Computed values

B2 RuGa
functional: PW91
volume: 14.0 Å³/atom
experimental value: volume = 13.64 Å³/atom (diffraction)

In2Sn3I2 (P-4m2, No. 115)
functional: hybrid DFT (HSE06)
theoretical least direct gap: 0.06 eV

Cs4S (Pm-3m, No. 221)
functional: DFT (PBE)
volume: 72.0 Å³/atom

CaPd2P2 (I4/mmm, No. 139)
functional: DFT (r2SCAN)
resistivity times mean free path, ρλ (along c): 9.574 10⁻¹⁶ Ω m²

LaYO3 (lanthanum yttriate) (P3m1, No. 156), +1.2% strain applied along the [1-100] axis
functional: DFT (PBE)
static permittivity: 24.4
experimental value: LaYO3 (Pnma): static permittivity = 29 (film, La2O3 and Y2O3 combined 1:1)

SnSb2Se2Te2 (R3m), +3% uniaxial strain along [1-100], other dimensions held
functional: rev-vdW-DF2
mean distance to the nearest neighbour: 2.946 Å
shortest distance from Se to its first shell of neighbours: 2.847 Å
longest distance from Se to its first shell of neighbours: 3.332 Å

Pd–Si–GaP(110) junction with 3 atomic planes of Si
functional: r2SCAN
electron barrier: 1.71 eV

Pd7Be (R3, No. 146)
functional: DFT (PBEsol)
lowest plasma frequency of any direction: 2.01 eV
highest plasma frequency of any direction: 2.03 eV
root-mean-square Fermi velocity: 1.22 10⁵ m/s
resistivity times mean free path: 17.5 10⁻¹⁶ Ω m²
resistivity times mean free path, along the best axis: 16.4 10⁻¹⁶ Ω m²
resistivity times mean free path, along the worst axis: 18.1 10⁻¹⁶ Ω m²

HfSnS2Se2 (P2/m, No. 10), two-dimensional crystal, N = 3 layers
functional: PBE+D3(BJ)
cleavage energy: 0.38 J/m2

Li2BaCdAs2 (P3m1, No. 156)
functional: DFT (r2SCAN)
theoretical least direct gap: 0.75 eV

rock-salt lead monoselenide
functional: SCAN
volume: 29.1 Å³/atom
experimental value: volume = 28.67 Å³/atom (298 K, diffraction)

PtPBr (P3m1, No. 156), two-dimensional crystal, N = 2 layers
functional: PBE+D3(BJ)
cleavage energy: 0.40 J/m2

wurtzite LiF (P63mc)
functional: r2SCAN, for one domain at 0 K
size of the longitudinal piezoelectric coefficient d along c: 31.2 pC/N

Mn2AlTi3O8 (R-3m, No. 166)
functional: DFT (r2SCAN)
largest atomic moment: 3.92 μB
magnetisation: 0.54 T
lead of parallel spins over the best other order: -66.9 meV per magnetic atom

HfTaNb2N4 (P-6m2, No. 187)
functional: PET-MAD-S 1.6 (machine-learned potential)
lowest optical phonon at the zone centre (negative if imaginary): 90.62 cm⁻¹

rock-salt strontium monoselenide, -1.6% strain applied along the [110] axis
functional: MACE-MPA-0 (machine-learned potential)
volume: 31.0 Å³/atom
experimental value: unstrained SrSe (Fm-3m): volume = 30.23 Å³/atom (diffraction)

ordered Zn0.5Cd0.5Se (Cm, No. 8)
functional: Stillinger-Weber (force field)
volume: 25.1 Å³/atom

AgVO3 (silver vanadium trioxide) (C2/m, No. 12)
functional: DFT (PBE)
energy of formation: -1.67 eV/atom

SrTl (Pm-3m)
functional: DFT (r2SCAN)
volume: 33.7 Å³/atom
experimental value: volume = 32.58 Å³/atom (diffraction)

TaTi2Al6 (C222, No. 21), external pressure of 20 GPa
functional: AM05
theoretical band gap: 0.00 eV

PtI2 (R-3)
functional: r2SCAN+rVV10
theoretical least direct gap: 1.21 eV

ReTcO4 (P2/c, No. 13)
functional: DFT (r2SCAN)
largest atomic moment: 0.53 μB
magnetisation: 0.00 T
size of the spin polarisation at Fermi level: 0.0 %
lead of parallel spins over the best other order: -25.8 meV per magnetic atom

Mg2Ga2Al (I4/mmm, No. 139)
functional: DFT (r2SCAN)
energy of formation: -0.01 eV/atom

Cs2LiAgPo2 (P-4m2, No. 115)
functional: hybrid DFT (HSE06)
theoretical least direct gap: 1.51 eV
theoretical band gap with spin-orbit coupling: 0.70 eV